First-principles data

Measurements on LaAg (Pm-3m) find a volume of 26.58 Å³/atom (diffraction). PBE predicts that LaAg (Pm-3m) has an average volume per atom of 28.1 A^3/atom.